Computed values

* monoclinic SrMo2O2(P2O7)2 (space group #14): HSE size of the largest magnetic moment inside any molybdenum atomic sphere 0.42 μ_B
* triclinic TlWF6 (space group #2): HSE size of the largest magnetic moment inside any tungsten atomic sphere 0.44 μ_B
* MnCo3Si4 (space group R3): HSE size of the largest magnetic moment inside any cobalt atomic sphere 1.09 μ_B, size of the largest magnetic moment inside any manganese atomic sphere 0.78 μ_B
* CsK2FeCl5 (space group I4/mcm): HSE size of the largest magnetic moment inside any iron atomic sphere 3.49 μ_B
* MnSO4 (space group F-43m): HSE size of the largest magnetic moment inside any manganese atomic sphere 4.11 μ_B [experiment: MnSO4 (Cmcm): ordered moment = 4.8 μB (for Mn, 4.2 K, neutron powder diffraction)]
* hexagonal VS (vanadium monosulfide) (space group #187): HSE size of the largest magnetic moment inside any vanadium atomic sphere 1.91 μ_B
* monoclinic Ba2AgNi3F12 (space group #12): HSE size of the largest magnetic moment inside any nickel atomic sphere 1.75 μ_B, size of the largest magnetic moment inside any silver atomic sphere 0.61 μ_B
* MnPaI6 (space group C2/m): HSE size of the largest magnetic moment inside any manganese atomic sphere 4.62 μ_B, size of the largest magnetic moment inside any protactinium atomic sphere 1.02 μ_B
* monoclinic Zn2VO4 (space group #12): HSE size of the largest magnetic moment inside any vanadium atomic sphere 0.81 μ_B
* monoclinic V4O7F5 (space group #5): HSE size of the largest magnetic moment inside any vanadium atomic sphere 0.39 μ_B
* orthorhombic V3F10 (space group #51): HSE size of the largest magnetic moment inside any vanadium atomic sphere 1.38 μ_B
* orthorhombic Mo(O2)F5 (space group #71): HSE size of the largest magnetic moment inside any oxygen atomic sphere 0.57 μ_B, size of the largest magnetic moment inside any molybdenum atomic sphere 0.50 μ_B
* monoclinic Ba(O2)3 (space group #15): HSE size of the largest magnetic moment inside any oxygen atomic sphere 0.47 μ_B
* TlMgTiCl6 (space group Cc): HSE size of the largest magnetic moment inside any titanium atomic sphere 0.83 μ_B
* Rb2CuCoBr6 (space group P-1): HSE size of the largest magnetic moment inside any cobalt atomic sphere 2.62 μ_B, size of the largest magnetic moment inside any copper atomic sphere 0.51 μ_B
* tetragonal CuMg7O8 (space group #123): HSE size of the largest magnetic moment inside any copper atomic sphere 0.78 μ_B